Computed values

| Formula | Space group | System | Method | Result | experiment |
|---|---|---|---|---|---|
| Ba3PtZn2 | Pnma | - | r2SCAN, harmonic, at constant volume | harmonic heat capacity at 298 K by r2SCAN 147.6 J/(mol K) | - |
| CaSeO4 | I4_1/a | - | DFT (r2SCAN) | isochoric heat capacity (50 K) 15.0 J/(mol K); isochoric heat capacity (100 K) 47.4 J/(mol K); isochoric heat capacity (200 K) 87.6 J/(mol K); isochoric heat capacity (298 K) 109.2 J/(mol K); isochoric heat capacity (600 K) 135.6 J/(mol K); isochoric heat capacity (1000 K) 144.0 J/(mol K) | - |
| Ir2CoPdSi2 | P3m1 | -2% biaxial strain in the (0001) plane | PBEsol+DMFT | electronic heat capacity coefficient γ 32.682 mJ/(mol K²) | - |
| SnMoS4 | Cm | +1.5% biaxial strain in the (100) plane | PBEsol+DMFT | electronic heat capacity coefficient γ 4.632 mJ/(mol K²) | - |
| SrRu3O9 | P2_1/m | - | DFT (r2SCAN) | energy above hull 53 meV/atom; cohesive energy 4.94 eV/atom; states at Fermi level 0.38 per eV per atom; unenhanced Sommerfeld coefficient 11.7 mJ/(mol K²); density 5.60 g/cm³ | - |
| Sr2CuAu6Sn | C2/m | - | DFT (r2SCAN) | energy above hull 89 meV/atom; cohesive energy 3.58 eV/atom; states at Fermi level 0.33 per eV per atom; unenhanced Sommerfeld coefficient 7.9 mJ/(mol K²); density 10.73 g/cm³; formation energy with spin-orbit coupling -0.450 eV/atom | - |
| beta-GaS | P6_3/mmc | - | r2SCAN+rVV10 | vibrational entropy (50 K) 5.4 J/(mol K); vibrational entropy (100 K) 17.4 J/(mol K); vibrational entropy (200 K) 39.8 J/(mol K); vibrational entropy (298 K) 56.6 J/(mol K); vibrational entropy (600 K) 89.4 J/(mol K); vibrational entropy (1000 K) 114.4 J/(mol K) | standard entropy 57.1 J/(mol K) (298 K, low-temperature calorimetry) |
| Cr3Fe | Cmcm | -0.8% biaxial strain in the (001) plane | PBEsol+DMFT | electronic heat capacity coefficient γ 45.80 mJ/(mol K²) | - |
| TaVSi | Imma | - | PBEsol+DMFT | electronic heat capacity coefficient γ 5.916 mJ/(mol K²) | - |
| SrPdPt2O6 | Cmmm | - | DFT (r2SCAN) | isochoric heat capacity (50 K) 29 J/(mol K); isochoric heat capacity (100 K) 74 J/(mol K); isochoric heat capacity (200 K) 145 J/(mol K); isochoric heat capacity (298 K) 187 J/(mol K); isochoric heat capacity (600 K) 230 J/(mol K); isochoric heat capacity (1000 K) 242 J/(mol K) | - |
| LaTe2 | Pma2 | - | r2SCAN+rVV10 | energy above hull 0.0 meV/atom; cohesive energy 4.72 eV/atom; states at Fermi level 0.09 per eV per atom; unenhanced Sommerfeld coefficient 0.66 mJ/(mol K²); density 6.81 g/cm³; formation energy with spin-orbit coupling -1.637 eV/atom | LaTe2 (Fe2As structure, P4/nmm): density 6.82 g/cm³ |
| Pd3Se4 | C2/m | -1.5% uniaxial strain along [100] | PBEsol+DMFT | electronic heat capacity coefficient γ 7.427 mJ/(mol K²) | - |